{"formula": "LiSmS₂", "sg": "No. 166", "xc": "DFT-PBEsol", "lowest zone-centre optic mode frequency (negative when imaginary) [cm⁻¹]": 159.3}
{"formula": "half-Heusler LiAlGe", "xc": "HSE06 + SOC", "intrinsic Seebeck coefficient at 300 K [μV/K]": -13, "intrinsic Seebeck coefficient at 600 K [μV/K]": 4, "intrinsic Seebeck coefficient at 900 K [μV/K]": 14}
{"formula": "C₁₂H₁₂AgN₃O₅", "sg": "No. 2", "xc": "r2SCAN+rVV10", "2p-projected electron count per N site in the occupied bands": 3.1, "centre of gravity of the occupied N 2p states with respect to the top of the valence band [eV]": -5.18, "1s-projected electron count per H site in the occupied bands": 0.7, "centre of gravity of the occupied H 1s states with respect to the top of the valence band [eV]": -6.23}
{"formula": "CsIr2Sb2", "sg": "I4/mmm", "xc": "r2SCAN+rVV10", "cesium electric field gradient (V_zz) [×10²¹ V/m²]": -7.37, "η_Q(Cs)": 0.00, "Cs NQCC (absolute value) [MHz]": 0.611, "highest Cs NQR frequency [MHz]": 0.131, "antimony electric field gradient (V_zz) [×10²¹ V/m²]": -11.3, "η_Q(Sb)": 0.00}
{"formula": "bilayer with CH on top of PtSeS", "xc": "r2SCAN+rVV10", "adhesion energy [meV/Å^2]": 14.2, "interface spacing [Å]": 2.68, "interface dipole [eV]": -0.168}
{"formula": "La₃SbN₂", "sg": "No. 11", "case": "(101) face", "xc": "r2SCAN+rVV10", "work function [eV]": 2.62}
{"formula": "BaZn2P2", "sg": "I4/mmm", "xc": "DFT-r2SCAN", "energy above the ground-state hull [meV/atom]": 25, "cohesive energy of the solid [eV/atom]": 3.17, "theoretical density [g/cc]": 5.15}
{"formula": "V₁₂Si₃P", "sg": "No. 47", "xc": "DFT-r2SCAN", "plasma frequency [eV]": 2.89, "Fermi velocity v_F (rms) [×10⁵ m/s]": 1.87, "ρλ [×10⁻¹⁶ Ω m²]": 12.0, "minimum plasma energy ħω_p [eV]": 2.83, "Drude plasma energy (maximum over directions) [eV]": 3.01, "electrical resistivity times electron mean free path (ρ·λ) for transport along the best axis [×10⁻¹⁶ Ω m²]": 11.9}
{"formula": "Ga₂AlNAs₂", "sg": "No. 156", "case": "keeping the In₂AlNAs₂ lattice", "xc": "DFT-HSE06", "lowest zone-centre optic mode frequency (negative when imaginary) [cm⁻¹]": 25.22}
{"formula": "FeCrO₂Cl₂", "sg": "No. 25", "xc": "r2SCAN+U+rVV10", "computed monolayer band gap [eV]": 1.62, "computed lowest spin-allowed direct gap of the isolated layer [eV]": 1.68}
{"formula": "B₀.₅₇Li₀.₃₅Al₀.₀₈O₁.₁₅ glass", "xc": "r2SCAN+rVV10", "remark": "a learned potential made the glass", "electronic dielectric constant ε_el": 2.38, "ε(0)": 5.77}
{"formula": "Ti₄CN₃", "sg": "No. 166", "xc": "r2SCAN+rVV10", "theoretical density [g/cc]": 5.31, "energy above the convex hull of competing phases [meV/atom]": 11, "cohesive energy of the solid [eV/atom]": 7.01, "density of states at the Fermi level [per eV per atom]": 0.34}
{"formula": "Hf₀.₅₁Sc₀.₄₉O₁.₇₅₅ glass", "xc": "DFT-r2SCAN", "remark": "a learned potential made the glass", "ε_s": 19.445}
{"formula": "LiMn2I6", "sg": "P-31m", "xc": "r2SCAN+U+rVV10", "total DOS at the Fermi energy calculated with SOC [per eV per atom]": 0.71}
{"formula": "La3Nb2N6", "sg": "I4/mmm", "xc": "DFT-r2SCAN", "remark": "without LO-TO splitting", "highest optical phonon frequency at Γ [cm⁻¹]": 710}
{"formula": "chalcopyrite BeSiN2", "sg": "I-42d", "case": "electrons", "xc": "HSE06 + SOC", "maximum PF/τ at 300 K [×10¹⁰ W/(m K² s)]": 6.8, "maximum PF/τ at 600 K [×10¹⁰ W/(m K² s)]": 21, "maximum PF/τ at 900 K [×10¹⁰ W/(m K² s)]": 40}
{"formula": "hafnium titanate", "sg": "No. 65", "case": "holes", "xc": "r2SCAN + SOC", "maximum PF/τ at 300 K [×10¹⁰ W/(m K² s)]": 5.9, "maximum PF/τ at 600 K [×10¹⁰ W/(m K² s)]": 16, "maximum PF/τ at 900 K [×10¹⁰ W/(m K² s)]": 31}
{"formula": "platinum sesquisulfide", "sg": "No. 166", "case": "holes", "xc": "HSE06 + SOC", "Seebeck coefficient at 300 K and a carrier concentration of 1e+18 cm⁻³ [μV/K]": 5, "Seebeck coefficient at 300 K and a carrier concentration of 1e+19 cm⁻³ [μV/K]": 5, "Seebeck coefficient at 300 K and a carrier concentration of 1e+20 cm⁻³ [μV/K]": 5, "Seebeck coefficient at 300 K and a carrier concentration of 1e+21 cm⁻³ [μV/K]": 4}
{"formula": "AgS2", "sg": "Cc", "xc": "DFT-r2SCAN", "elastic stiffness constant C44 [GPa]": 10.1, "elastic stiffness constant C55 [GPa]": 10.7, "elastic stiffness constant C66 [GPa]": 14.4, "elastic stiffness constant C15 [GPa]": 5.1, "elastic stiffness constant C25 [GPa]": -5.2, "elastic stiffness constant C35 [GPa]": -5.0}
{"formula": "Hg2TeO3", "sg": "Pma2", "case": "electrons", "xc": "r2SCAN + SOC", "maximum PF/τ at 300 K [×10¹⁰ W/(m K² s)]": 10, "maximum PF/τ at 600 K [×10¹⁰ W/(m K² s)]": 30, "maximum PF/τ at 900 K [×10¹⁰ W/(m K² s)]": 50}
{"formula": "Ag3CrO6", "sg": "Cmc21", "xc": "DFT-HSE06", "computed E_g (one spin channel) [eV]": 1.99}
{"formula": "ZrAgGa₅", "sg": "No. 123", "xc": "DFT-PBEsol", "volume [Å³/atom]": 17.9}
{"formula": "PtGaGe", "sg": "No. 216", "xc": "DFT-r2SCAN", "total DOS at the Fermi energy calculated with SOC [per eV per atom]": 0.30}
{"formula": "Y₄Mg₃Ir", "sg": "No. 123", "xc": "DFT-r2SCAN", "nearest-neighbour bond length d(Y–Ir) [Å]": 3.00, "nearest-neighbour bond length d(Y–Mg) [Å]": 3.27}
{"formula": "Ca₃Ni₂Ga₃", "sg": "No. 63", "xc": "DFT-r2SCAN", "shear modulus μ [GPa]": 24.6, "E-modulus [GPa]": 64.4, "Poisson's ratio σ": 0.31, "theoretical density [g/cc]": 4.49, "bulk modulus under hydrostatic loading [GPa]": 55.6, "elastic anisotropy (universal index)": 0.58}
{"formula": "MgTi₂Si₄O₁₂", "sg": "No. 1", "xc": "DFT-HSE06", "computed min. direct gap [eV]": 2.62}
{"formula": "Rb₂MgH₄", "sg": "No. 62", "xc": "DFT-r2SCAN", "average frequency weighted by the Rb partial VDOS [cm⁻¹]": 62, "average frequency weighted by the Mg partial VDOS [cm⁻¹]": 214, "average frequency weighted by the H partial VDOS [cm⁻¹]": 745}
{"formula": "In₂GaAs₂Sb", "sg": "No. 25", "case": "Al_Ga center (next to 4 As), 1-in-4 replacement", "xc": "MACE-MPA-0 (machine-learned potential)", "substitution energy E_sub [eV]": -0.24}
{"formula": "CsGaO2", "sg": "Cmce", "xc": "DFT-r2SCAN", "electron effective mass m_n* (density of states) [m_0]": 0.38, "CB effective density of states at 300 K [cm⁻³]": 5.8e+18, "CB1–CB2 separation [eV]": 1.98, "effective hole mass [m_0]": 4.8, "m_dh* [m_0]": 6.1, "effective density of states in the valence band at 300 K [cm⁻³]": 3.7e+20}
{"formula": "Fm-3m Ir(110) on P63mc AlN(11-20)", "xc": "r2SCAN+rVV10", "remark": "this method failed a lab check: work of separation", "work per unit area to separate the interface into two free surfaces [J m⁻²]": 2.83}
{"formula": "gamma-bismuth triborate", "observed": "BiB3O6 (monoclinic, C2): electronic permittivity 2.9 (single crystal, along b, 300 K, polarized IR reflectivity)", "xc": "DFT-r2SCAN", "Raman shift Δν̃ of the most intense peak [cm⁻¹]": 199, "integrated intensity of the strongest Raman line as a percentage of the total": 16, "Raman scattering efficiency S of the strongest mode [×10⁻⁹ per cm per sr]": 140, "Raman efficiency summed over all modes [×10⁻⁹ per cm per sr]": 920, "average electronic contribution to the dielectric constant": 4.05}
{"formula": "Ga₂Bi₂Se₅", "sg": "No. 164", "xc": "optB88-vdW", "density of states N(E) averaged over approximately E_F ± 0.2 eV [states/eV per atom]": 0.203}